Calculated properties

With PBE, we obtain for GaAuLi2 (F-43m) a density of 7.68 g/cm³, an energy above competing phases of -82 meV/atom, a cohesive energy of 2.74 eV/atom and a states at Fermi level of 0.30 per eV per atom.
Calculations on zinc-blende Si0.5Ge0.5 (F-43m) (-1.6% equibiaxial strain in (001)) with GFN1-xTB (tight binding) yield a lowest optical phonon at the zone centre (negative if imaginary) of 341.4 cm⁻¹.
Calculations on MoWGe (R3m) with PBEsol yield a volume of 15.6 Å³/atom.
With r²SCAN+U, we obtain for Fe2YCsO8 (P-3m1) a volume of 19.4 Å³/atom.
Calculations on NaAcGeS4 (P21) with a switching path (energies and Berry phases in r²SCAN) yield an ideal switching field of 42.5 MV/cm.
Calculations on AgAsS2 (C2/c) with r2SCAN yield a calculated least direct gap of 0.90 eV. Experimentally, AgAsS2 (phase not stated) has a smallest direct gap of 2.14 eV (293 K, photoconductivity spectral maximum).
With PBEsol, we obtain for hcp lutecium (at a pressure of 0.5 GPa) a lattice constant a of 3.435 Å, a lattice constant c of 5.335 Å, a density of 10.66 g/cm³, a mean distance to the nearest neighbour of 3.324 Å, a shortest distance from Lu to its first shell of neighbours of 3.324 Å and a longest distance from Lu to its first shell of neighbours of 3.435 Å. In experiments on Lu (P63/mmc) at ambient pressure, a = 3.503 Å and the density is 9.841 g/cm³ (298 K).
With r2SCAN, we obtain for ZrNbSi2 (R-3m) a resistivity times mean free path, ρλ (mean over directions) of 14.72 10⁻¹⁶ Ω m², a resistivity times mean free path, ρλ (in the basal plane) of 13.35 10⁻¹⁶ Ω m², a resistivity times mean free path, ρλ (along c) of 18.53 10⁻¹⁶ Ω m², a Poisson's ratio (Hill average) of 0.307, a longitudinal speed of sound in a polycrystal of 6.237 km/s and a transverse speed of sound in a polycrystal of 3.293 km/s.